Calculations on sphalerite (ZnS) (uniaxial [111] strain of -0.5%) with PET-MAD-S 1.6 (machine-learned potential) yield a volume per atom of 20 Å3/atom. When unstrained ZnS (F-43m) is measured, the volume is 19.78 Å³/atom (diffraction).
With DFT-r2SCAN, we obtain for Li9Cu5Si5 (I-4) a volume per atom of 13 Å3/atom.
With DFT-r2SCAN, we obtain for YMgAl (R-3m) a volume per atom of 23 Å3/atom.
Calculations on Na2Mg3Cl8 (R-3m) with r²SCAN+rVV10 yield a volume per atom of 23 Å3/atom.
Calculations on SrHgSn (P63mc) with DFT-r2SCAN yield a volume per atom of 29 Å3/atom.
With DFT-PBEsol, we obtain for InAlNSb (R3m) a volume per atom of 21 Å3/atom.
Calculations on ordered Hf0.25Ti0.75N (P4/mmm) with SevenNet-0 (machine-learned potential) yield a volume per atom of 10 Å3/atom.
Calculations on hexagonal ReB2 (at 8 GPa) with DFT-r2SCAN yield a volume per atom of 9 Å3/atom. As measured, ReB2 (P63/mmc) at ambient pressure has a volume of 9.08 Å³/atom (diffraction).
Calculations on wurtzite GeC (at 1.5 GPa) with PET-OMAD-S+D3(BJ) (machine-learned potential) yield a volume per atom of 12 Å3/atom.
Calculations on AlSbOF4 (P2_1) with DFT-r2SCAN yield a volume per atom of 14 Å3/atom.
Calculations on Ac2ZrS5 (Pbam) with DFT-r2SCAN yield a volume per atom of 24 Å3/atom.
With r²SCAN+rVV10, we obtain for SrPtGa4Si2 (R-3m) a volume per atom of 20 Å3/atom.
Calculations on LiCoGa2 (Fm-3m) with DFT-r2SCAN yield a volume per atom of 12 Å3/atom.
Calculations on PdSnS2 (C2/c) with r²SCAN+rVV10 yield a volume per atom of 23 Å3/atom.
Calculations on TaRe (P4/nmm) with DFT-PBEsol yield a volume per atom of 16 Å3/atom.
With PET-OMat-S (machine-learned potential), we obtain for beta-LiAl (uniaxial [111] strain of -3%) a volume per atom of 16 Å3/atom.
With DFT-PBEsol, we obtain for Mg2SiO4 (Fd-3m) a volume per atom of 9 Å3/atom. Experiment gives Mg2SiO4 (Fd-3m) a volume of 9.36 Å³/atom (diffraction).
Calculations on CaNi3Ga2 (P6/mmm) with DFT-r2SCAN yield a volume per atom of 15 Å3/atom.
With DFT-r2SCAN, we obtain for Ag16O5 (P-42m) a volume per atom of 17 Å3/atom.
Calculations on (AsBr2Cl2)(BrCl2) (Cmm2) with r²SCAN+D4 yield a volume per atom of 34 Å3/atom.
With DFT-PBE, we obtain for K2PtO2 (Immm) a volume per atom of 17 Å3/atom.
Calculations on ordered Cs0.75Rb0.25Br (Pm-3m) with DFT-PBE yield a volume per atom of 49 Å3/atom.
Calculations on CaFe2O4-type SrIn2O4 with r²SCANh yield a volume per atom of 13 Å3/atom. When it is measured, the volume is 13.10 Å³/atom (diffraction).
Calculations on KBa2AgO4 (P4/mmm) with r²SCAN+rVV10 yield a volume per atom of 17 Å3/atom.
With r²SCAN+rVV10, we obtain for RbAgB2Se4 (P2/m) a volume per atom of 25 Å3/atom.
Calculations on LiCo3MoO5 (C2/c) with r²SCAN+U yield a volume per atom of 10 Å3/atom.
Calculations on Li2VSbO6 (R3) with r²SCAN+rVV10 yield a volume per atom of 10 Å3/atom.
With DFT-r2SCAN, we obtain for Tl2CrTiCl6 (C2/m) a volume per atom of 26 Å3/atom.
With DFT-PBEsol, we obtain for antifluorite Rb2S (Fm-3m) (at 6 GPa) a volume per atom of 30 Å3/atom. In experiments on Rb2S (Fm-3m) at ambient pressure, the volume is 37.31 Å³/atom (diffraction).
Calculations on LuNiIrB2 (I-4m2) with DFT-r2SCAN yield a volume per atom of 12 Å3/atom.
With DFT-PBE, we obtain for CuAu-ordered GaP0.5As0.5 (P-4m2) a volume per atom of 23 Å3/atom.
Calculations on Li3Mn4O8 (P2) with r²SCAN+U yield a volume per atom of 9 Å3/atom.